[DFT (PBE)] Hf2TaB2C2 (space group Immm, #71): V/N = 11.2 Å3/atom
[HSE06 hybrid DFT] ordered MgSe0.5S0.5 (space group I-42d, #122): ΔH_f = -1.49 eV/atom
[r2SCAN meta-GGA] La2O2Te (space group I4/mmm): density = 6.47 g/cm³, E_coh = 6.47 eV/atom
[PBEsol+D3(BJ)] LiF (space group Fm-3m, #225): average electron effective mass = 0.89 mₑ
[perturbation theory (r2SCAN)] Ga2Al4O9 (space group P-3c1), temperature: 300, bands: hse06, carriers: holes, doping: 19: electronic dielectric constant supplied to AMSET = 3.4
[DFT (PBE)] Ag3NiTeF3 (space group P6_322, #182): V/N = 18.6 Å3/atom
[DFT (PBE)] CsZnP (space group P63/mmc): V/N = 29.1 Å3/atom
[r2SCAN meta-GGA] Mg2Ti3CdC2 (space group P3m1): V/N = 15.4 Å3/atom
[DFT (PBE)] triclinic CaGe2O5: V/N = 11.9 Å3/atom; vs expt.: volume 11.35 Å³/atom (diffraction)
[MS2] ZnTe (space group F-43m, #216): calculated lowest direct bandgap = 1.607 eV; vs expt.: band gap 2.25 eV (zinc blende)
[r2SCAN meta-GGA] LaMgNi3Cu (space group R3m, #160): ΔH_f = -0.23 eV/atom
[r2SCAN meta-GGA] Li2PtH4 (space group I4/mmm, #139): orientation-averaged dn/dp = 22.90 10⁻³ per GPa, max. stress optical coefficient (SOC) = 36.81 per TPa, maximum acousto-optical figure of merit n⁶p²/(ρv³) for longitudinal sound waves = 28.78 10⁻¹⁵ s³/kg, maximum Brillouin figure of merit n⁷p²/(ρv) = 510.7 10⁻⁹ m² s/kg
[DFT-LDA] Al4AsN3 (space group P-43m, #215): ΔE_mix vs. F-43m AlAs and F-43m AlN = 368.9 meV per atom
[r2SCAN, for the best-conducting or the mean polarisation] Li2Lu5H2Te6 (space group P-3m1, #164), wavelength: 633, thickness: 10 (remark: above a zero of ε1 at 0.79 eV that is too damped to count): lowest plasmon energy for the electric field along the most conductive direction or averaged over directions = 16.72 eV
[DFT (PBE)] hcp Hf, at 3 gigapascals (remark: without LO-TO splitting): highest optical phonon frequency at Γ = 107 cm-1
[DFT (PBE)] NbC2 (space group P6/mmm, #191), cell parameters taken from NbB2: average DOS within approximately ±0.2 eV of the Fermi level = 0.519 states/eV per atom, Fermi velocity averaged over the Fermi surface = 7.483 10⁵ m/s